Bi1 Sb1 Se3 (space group R3m, rhombohedral)
functional: HSE06+D3
magnetic moment per atom: 0.00 Bohr magnetons per atom

Ca1 In8 Mn4 (space group I4/mmm, tetragonal)
functional: DFT (r2SCAN)
calcium electric field gradient (Vzz): 1.58 ×10²¹ V/m²
asymmetry parameter η of the Ca EFG tensor: 0.00
magnitude of the Ca quadrupole coupling constant: 1.56 MHz
max. NQR freq. (Ca): 0.335 MHz
manganese electric field gradient (Vzz): -2.24 ×10²¹ V/m²
asymmetry parameter η of the Mn EFG tensor: 0.00

Ge1 La2 N5 Nb1 (space group Cmc2_1, orthorhombic)
functional: r2SCAN+SOC
valence-band spin-splitting energy: 8 meV
SOC-induced conduction-band spin splitting: 0.00 meV

MgZn3S4 (space group P-43m), Zn vacancy
functional: r2SCAN with HSE06 band edges
remark: further charges may be stable
PL FWHM (300 K, electron capture, initial charge -1): 0.39 eV

Ba on top of AlGaN2 (000-1)
functional: r2SCAN with HSE06 band edges
remark: this method failed its lab check
Schottky barrier height for electrons: 2.35 eV
Schottky barrier height for holes: 1.84 eV

As1 In1 Sr1 (space group P3m1, trigonal)
functional: r2SCAN+rVV10 shifted to the HSE06 gap
refractive index n (λ → ∞): 3.56
optical permittivity ε_opt: 12.7
real part of the complex refractive index at 589 nm: 4.50
double refraction at long wavelengths: 0.038
refractive-index anisotropy at 589 nm: 0.433
photon energy at which the direct absorption coefficient reaches 1 μm⁻¹: 0.74 eV

Gd2O2Te (space group I4/mmm)
functional: DFT (r2SCAN)
elongation of the equilibrium morphology: 1
particle flatness (Wulff model): 1.39
⟨γ⟩_Wulff: 0.81 J m-2
formation energy of a 5 nm nanoparticle: -3.055 eV atom⁻¹
particle sphericity from the Wulff construction: 0.902

ceria (ceric oxide) (space group Fm-3m, cubic), Mo interstitial
functional: hybrid DFT (HSE06)
full width at half maximum of the emission band at 300 K for hole capture at charge +3: 0.48 eV

C9H7NS2 (space group P21/c)
functional: r2SCAN+rVV10
electron effective mass: 6.20 m_e

iron(III) titanate (Fe2TiO5) (space group C2/c, monoclinic)
functional: DFT (r2SCAN)
volume per atom: 10.3 A^3/atom
experiment: volume 10.43 Å³/atom (diffraction)

B9 Ba1 Li1 O15 (space group R-3c, rhombohedral)
functional: hybrid DFT (HSE06)
lattice constant a: 11.056 Å
c-axis lattice parameter: 17.070 Å
experiment: a = 10.982, c = 17.067 Å (diffraction)

Sr(001) on C-ended WC(0001) (tungsten carbide structure)
functional: r2SCAN+rVV10
ideal work of separation: 3.08 J m-2
effective work of adhesion min(W_sep, 2γ_metal): 0.84 J m-2
wetting angle: 0 deg
interfacial spacing d: 1.85 Å

K1 Na1 Np1 O3 (space group P2_1/m, monoclinic)
functional: DFT (r2SCAN)
net magnetization: 0.35 T

Bi1 K1 O12 P4 (space group P2_1, monoclinic)
functional: DFT (r2SCAN)
electron effective mass: 2.50 m_e

ordered Mg0.2Zn0.8Pt3 (space group P4/mmm, tetragonal)
functional: DFT (r2SCAN)
electronic density of states N(EF) with SO coupling: 0.96 per eV per atom
E_coh (SOC): 4.63 eV atom⁻¹

scheelite-type calcium selenate
functional: hybrid DFT (HSE06)
computed Eg: 5.78 eV